Calculated properties

[r²SCAN+rVV10] CdCsTe₃Tm [Cmcm] (remark: 4f levels left out): ∂Eg/∂p = -90.5 meV/GPa, calculated hydrostatic deformation potential of the gap (dE_g/dlnV) = 1.93 eV, calculated derivative of the smallest direct gap with respect to ln V = 0.89 eV, K = 21.3 GPa
[DFT (r2SCAN)] La₂O₃ [R-3]: ∂Eg/∂p = 27.3 meV/GPa, calculated hydrostatic deformation potential of the gap (dE_g/dlnV) = -2.32 eV, calculated derivative of the smallest direct gap with respect to ln V = -1.44 eV, K = 84.9 GPa [expt.: La2O3 (P-3m1): bulk modulus 102 GPa (powder, high-pressure X-ray diffraction)]
[r²SCAN+rVV10] C10H12Br4N2Pb [C2/m]: ∂Eg/∂p = -56.5 meV/GPa, calculated hydrostatic deformation potential of the gap (dE_g/dlnV) = 0.99 eV, calculated derivative of the smallest direct gap with respect to ln V = 1.06 eV, K = 17.5 GPa
[r²SCAN+rVV10] C₈H₁₈Cl₂Cu₂S₂ [P2₁/c]: ∂Eg/∂p = 45.0 meV/GPa, calculated hydrostatic deformation potential of the gap (dE_g/dlnV) = -1.23 eV, calculated derivative of the smallest direct gap with respect to ln V = -1.40 eV, K = 27.4 GPa
[DFT (r2SCAN)] K3Ge2Nb3O13 [P-62m]: ∂Eg/∂p = 57.0 meV/GPa, calculated hydrostatic deformation potential of the gap (dE_g/dlnV) = -5.29 eV, calculated derivative of the smallest direct gap with respect to ln V = -5.29 eV, K = 92.9 GPa
[DFT (r2SCAN)] BeSe₄Zn₃ [I-42m]: ∂Eg/∂p = 70.6 meV/GPa, calculated hydrostatic deformation potential of the gap (dE_g/dlnV) = -4.85 eV, calculated derivative of the smallest direct gap with respect to ln V = -4.85 eV, K = 68.7 GPa
[r²SCAN+rVV10] AgCuGa₂Se₂Te₂ [C2]: ∂Eg/∂p = 55.3 meV/GPa, calculated hydrostatic deformation potential of the gap (dE_g/dlnV) = -3.26 eV, calculated derivative of the smallest direct gap with respect to ln V = -3.26 eV, K = 58.9 GPa
[r²SCAN+rVV10] C₅H₈NO₈PSr₂ [P-1]: ∂Eg/∂p = -111 meV/GPa, calculated hydrostatic deformation potential of the gap (dE_g/dlnV) = 2.48 eV, calculated derivative of the smallest direct gap with respect to ln V = 2.34 eV, K = 22.2 GPa
[r²SCAN+rVV10] Ba₅Sb₂Si [Pnma]: ∂Eg/∂p = -13.1 meV/GPa, calculated hydrostatic deformation potential of the gap (dE_g/dlnV) = 0.34 eV, calculated derivative of the smallest direct gap with respect to ln V = 0.06 eV, K = 25.9 GPa
[r²SCAN+U] CaO₅V₃ [P2₁/m]: ∂Eg/∂p = -15.2 meV/GPa, calculated hydrostatic deformation potential of the gap (dE_g/dlnV) = 2.62 eV, calculated derivative of the smallest direct gap with respect to ln V = 2.62 eV, d ln μ/d ln V of the magnetic moment μ = 0.24, K = 172 GPa
[r²SCAN+U] MnOF [P41212]: ∂Eg/∂p = 18.8 meV/GPa, calculated hydrostatic deformation potential of the gap (dE_g/dlnV) = -3.17 eV, calculated derivative of the smallest direct gap with respect to ln V = -3.17 eV, d ln μ/d ln V of the magnetic moment μ = 0.23, K = 169 GPa
[DFT (r2SCAN)] LaO₂SbSe [Cmcm]: ∂Eg/∂p = 38.2 meV/GPa, calculated hydrostatic deformation potential of the gap (dE_g/dlnV) = -3.12 eV, calculated derivative of the smallest direct gap with respect to ln V = -4.26 eV, K = 81.7 GPa
[DFT (r2SCAN)] FeLa₃MnS₇ [P6₃]: ∂Eg/∂p = 0.7 meV/GPa, calculated hydrostatic deformation potential of the gap (dE_g/dlnV) = -0.04 eV, calculated derivative of the smallest direct gap with respect to ln V = -0.08 eV, d ln μ/d ln V of the magnetic moment μ = 0.17, K = 59.2 GPa
[r²SCAN+rVV10] Ba₅Bi₃F [I4/mcm]: ∂Eg/∂p = -72.6 meV/GPa, calculated hydrostatic deformation potential of the gap (dE_g/dlnV) = 2.03 eV, K = 27.9 GPa
[r²SCAN+rVV10] C₇H₁₀FN₃O₃S [P-1]: ∂Eg/∂p = -74.8 meV/GPa, calculated hydrostatic deformation potential of the gap (dE_g/dlnV) = 0.94 eV, calculated derivative of the smallest direct gap with respect to ln V = 0.53 eV, K = 12.5 GPa
[DFT (r2SCAN)] K3V5O14 [P31m]: ∂Eg/∂p = 11.4 meV/GPa, calculated hydrostatic deformation potential of the gap (dE_g/dlnV) = -0.31 eV, calculated derivative of the smallest direct gap with respect to ln V = -0.25 eV, K = 26.7 GPa
[DFT (r2SCAN)] Y2MoO3(SeO3)3 [P-1]: ∂Eg/∂p = -1.6 meV/GPa, calculated hydrostatic deformation potential of the gap (dE_g/dlnV) = 0.13 eV, calculated derivative of the smallest direct gap with respect to ln V = -0.22 eV, K = 80.8 GPa
[r²SCAN+U] Ag2GaCrO4 [P-3m1]: ∂Eg/∂p = 15.0 meV/GPa, calculated hydrostatic deformation potential of the gap (dE_g/dlnV) = -2.35 eV, calculated derivative of the smallest direct gap with respect to ln V = -2.69 eV, d ln μ/d ln V of the magnetic moment μ = 0.24, K = 156 GPa
[DFT (r2SCAN)] Cu₂RbS₄V [Ama2]: ∂Eg/∂p = -2.2 meV/GPa, calculated hydrostatic deformation potential of the gap (dE_g/dlnV) = 0.05 eV, calculated derivative of the smallest direct gap with respect to ln V = -0.21 eV, K = 23.5 GPa
[r²SCAN+rVV10] C₇H₁₁NO₅ [P-1]: ∂Eg/∂p = -102 meV/GPa, calculated hydrostatic deformation potential of the gap (dE_g/dlnV) = 1.78 eV, calculated derivative of the smallest direct gap with respect to ln V = 1.85 eV, K = 17.4 GPa
[DFT (r2SCAN)] MgO [R-3m]: ∂Eg/∂p = 54.4 meV/GPa, calculated hydrostatic deformation potential of the gap (dE_g/dlnV) = -8.94 eV, calculated derivative of the smallest direct gap with respect to ln V = -8.95 eV, K = 164 GPa [expt.: MgO (periclase, Fm-3m): bulk modulus 162.2 GPa (adiabatic, ultrasonic)]
[DFT (r2SCAN)] CLiNaO₃ [P-6]: ∂Eg/∂p = 99.1 meV/GPa, calculated hydrostatic deformation potential of the gap (dE_g/dlnV) = -5.09 eV, calculated derivative of the smallest direct gap with respect to ln V = -5.45 eV, K = 51.3 GPa
[DFT (r2SCAN)] Na2Cu2TeO6 [C2/m]: ∂Eg/∂p = 2.6 meV/GPa, calculated hydrostatic deformation potential of the gap (dE_g/dlnV) = -0.18 eV, calculated derivative of the smallest direct gap with respect to ln V = 0.56 eV, d ln μ/d ln V of the magnetic moment μ = -0.02, K = 68.9 GPa
[r²SCAN+U] Bi₂MnO₆Zn [R3]: ∂Eg/∂p = 19.9 meV/GPa, calculated hydrostatic deformation potential of the gap (dE_g/dlnV) = -2.21 eV, calculated derivative of the smallest direct gap with respect to ln V = -2.19 eV, d ln μ/d ln V of the magnetic moment μ = 0.36, K = 111 GPa
[r²SCAN+rVV10] AgLaS₃Sr [Cmcm]: ∂Eg/∂p = -17.4 meV/GPa, calculated hydrostatic deformation potential of the gap (dE_g/dlnV) = 0.90 eV, calculated derivative of the smallest direct gap with respect to ln V = 0.12 eV, K = 51.4 GPa
[DFT (r2SCAN)] ClEu₅O₁₂P₃ [P6₃/m]: ∂Eg/∂p = 19.2 meV/GPa, calculated hydrostatic deformation potential of the gap (dE_g/dlnV) = -1.48 eV, calculated derivative of the smallest direct gap with respect to ln V = -1.48 eV, d ln μ/d ln V of the magnetic moment μ = 0.01, K = 76.7 GPa
[r²SCAN+U] CoMgO₁₂P₄ [C2/c]: ∂Eg/∂p = -20.9 meV/GPa, calculated hydrostatic deformation potential of the gap (dE_g/dlnV) = 1.40 eV, calculated derivative of the smallest direct gap with respect to ln V = 1.40 eV, d ln μ/d ln V of the magnetic moment μ = 0.00, K = 67.0 GPa
[DFT (r2SCAN)] Ba4LaRu3O12 [Cm]: ∂Eg/∂p = 2.3 meV/GPa, calculated hydrostatic deformation potential of the gap (dE_g/dlnV) = -0.24 eV, calculated derivative of the smallest direct gap with respect to ln V = -0.29 eV, d ln μ/d ln V of the magnetic moment μ = 0.62, K = 108 GPa
[DFT (r2SCAN)] Nb₃Sb₂Te₅ [I-43m]: ∂Eg/∂p = 8.9 meV/GPa, calculated hydrostatic deformation potential of the gap (dE_g/dlnV) = -0.88 eV, K = 98.3 GPa
[DFT (r2SCAN)] CaO₃Ru [Cmcm]: ∂Eg/∂p = -1.0 meV/GPa, calculated hydrostatic deformation potential of the gap (dE_g/dlnV) = 0.17 eV, calculated derivative of the smallest direct gap with respect to ln V = 0.04 eV, d ln μ/d ln V of the magnetic moment μ = 0.50, K = 173 GPa
[r²SCAN+rVV10] GeRbS₅Ta [P-1]: ∂Eg/∂p = -121 meV/GPa, calculated hydrostatic deformation potential of the gap (dE_g/dlnV) = 2.42 eV, calculated derivative of the smallest direct gap with respect to ln V = 2.40 eV, K = 20.0 GPa
[DFT (r2SCAN)] AgBiO₂ [C2/m]: ∂Eg/∂p = -57.4 meV/GPa, calculated hydrostatic deformation potential of the gap (dE_g/dlnV) = 2.58 eV, K = 44.9 GPa